Simulation summary

elpasolite (dipotassium sodium aluminum hexafluoride) by optB88-vdW => volume 13.3 Å³ per atom [measured: volume 13.36 Å³/atom (diffraction)]
2H delafossite AlAuO2 by HSE06 => calculated band gap 1.79 eV
(001)-oriented GeO4Sn surface (space group P-421m, #113), 18.3 Å thick by HSE06 => surface ionization energy 7.07 eV
diplatinum silicide (space group I4/mmm, #139) by PBE => density of states within about 0.2 eV of the Fermi level 0.253 states/eV per atom, mean Fermi velocity 10.34 10⁵ m/s